Computed values

Crystal; Space group; Method; Atomic volume [A^3/atom]; experimental value
SrZn(CN2)2; I-42d; GGA-PBEsol; 13.5; -
SrCd2Si2; I4/mmm; r2SCAN meta-GGA; 22.5; -
LiRhAl2; Fm-3m; PET-OMAD-S (machine-learned potential); 13.3; volume 13.35 Å³/atom (diffraction)
Ta3VOs2B3; Pmma; GGA-PBE; 12.2; -
IrAlSi; P4/nmm; r2SCAN meta-GGA; 15.2; -
As8O11; P1; r2SCAN meta-GGA; 17.4; -
half-Heusler MgPtSb; F-43m; r2SCAN meta-GGA; 20.8; -
Tl2RaTe4; P4/nbm; r2SCAN meta-GGA; 40.9; -